First-principles data

Formula & Space group & System & Theory & Remark & Result & experimental value \\
\hline
InGaPAs & R3m & - & PBEsol & without LO-TO splitting & highest-frequency Γ mode without LO–TO splitting 339 cm^-1 & - \\
TiWIrAl & F-43m & - & r2SCAN & - & E_form -0.39 eV/atom & - \\
Ti2NbAl5 & P4/mmm & - & PET-OMAD-S (machine-learned potential) & - & E_form -0.36 eV/atom & - \\
zinc silicon nitride (ZnSiN2) & P3m1 & at 3 gigapascals & GW (G0W0@PBE) & - & calculated min. direct gap 2.080 eV & - \\
UBeSi & P63/mmc & no spin & r2SCAN & - & mass density 9.33 g/cc; atomisation energy per atom 4.82 eV/atom; Fermi-level density of states 0.977 per eV per atom & - \\
barium hafnium sulfide (BaHfS3) & I4/mcm & - & r2SCAN, of the electrons alone, at long wavelengths & - & linear birefringence 0.027; refractive index 2.788 & - \\
CsLiHgS2 & Cmme & - & r2SCAN+rVV10 & - & volume per atom 26.9 Å3/atom & - \\
lutetium disilicate (Lu2Si2O7) & C2/m & - & PBE0 & - & calculated minimum direct energy gap 7.25 eV; mass density 6.20 g/cc; formation energy with respect to competing phases -19 meV/atom & optical gap 7.15 eV (10 K, exciton peak in synchrotron VUV luminescence excitation), density 6.23 g/cm³ (thortveitite type, monoclinic) \\
ZnCdIn4O8 & I-4m2 & substitutional tin on the indium site, 1-in-8 replacement & r2SCAN & doubtful & substitution energy E_sub 0.69 eV & - \\
BiSbTeSe2 & R-3m & - & HSE06 & - & calculated Eg 0.09 eV & BiSbTeSe2 (alloy, R-3m): band gap 0.26 eV (5 K, onset of infrared transmittance) \\
strontium cyanate (SrC2O2N2) & P1 & - & a learned potential, which relaxed it where DFT didn't & - & MLIP-optimized volume 11.83 Å3/atom; formation energy of the structure optimised solely with a machine-learnt potential -1.305 eV/atom; ΔE_hull from MLFF-only structural relaxation 98 meV/atom & - \\
germanium(IV) iodide (GeI4) & I-43m & - & rev-vdW-DF2 & - & mass density 3.93 g/cc; formation energy with respect to competing phases 48 meV/atom & GeI4 (cubic, Pa-3): density 4.4 g/cm³ (298 K) \\
Eu2H3Cl & P-3m1 & - & r2SCAN & - & mass density 6.02 g/cc; formation energy with respect to competing phases 10 meV/atom; atomisation energy per atom 3.33 eV/atom & - \\
YScAs2 & P4/mmm & - & r2SCAN & - & calculated Eg 0.00 eV & - \\
calcium molybdenum oxide (CaMoO4) & I4_1/amd & - & PBE & - & calculated min. direct gap 3.751 eV & CaMoO4 (tetragonal scheelite, I41/a): band gap 4.5 eV (single crystal, optical absorption) \\
B4AsN3 & P-43m & - & GFN1-xTB (tight binding) & - & volume per atom 7.7 Å3/atom & - \\